First-principles data

Calculations on a (101̄4) slab of ordered Mg₀.₅Zn₀.₅Se₀.₅S₀.₅ (#160) (Mg-terminated, with SeS beneath, from the bulk band edges) with HSE06 yield a surface ionization potential of 6.03 eV. With DD-RSH-CAM with spin-orbit coupling, we obtain for ordered Mg₀.₈Cd₀.₂S (#156) a theoretical excess of the smallest direct bandgap over the fundamental bandgap at the DD-RSH-CAM level of 0.00 eV. Calculations on CuMnO₂ (#12) with r²SCAN+U+rVV10 yield a compression modulus of 134 GPa. Experimentally, CuMnO2 (C2/m) has a bulk modulus of 116 GPa (monoclinic distorted delafossite, powder, synchrotron XRD in diamond anvil cell). Calculations on ordered GaP₀.₅Sb₀.₅ (#160) (under biaxial strain of -2.4% in the (0001) plane) with r²SCAN yield a lowest zone-centre optic mode frequency (negative when imaginary) of 40.51 cm⁻¹.